* Li2CuSn2 (I41/amd), pH: 7: a Pourbaix diagram (r²SCAN+rVV10, with tabulated energies of ions and oxides) ΔG_pbx (pH 7, 1.23 V) 3.77 eV per atom, fraction of non-O, non-H atoms dissolved or released as gas at pH 7 and 1.23 V 40 %, V(O-containing solid products)/V(parent) at pH 7, E = 1.23 V 1.0
* Mg2Ga2Se3S2 (P-3m1, no. 164), pH: 7: a Pourbaix diagram (r²SCAN+D3, with tabulated energies of ions and oxides) ΔG_pbx (pH 7, 1.23 V) 4.06 eV per atom, fraction of non-O, non-H atoms dissolved or released as gas at pH 7 and 1.23 V 78 %, V(O-containing solid products)/V(parent) at pH 7, E = 1.23 V 0.3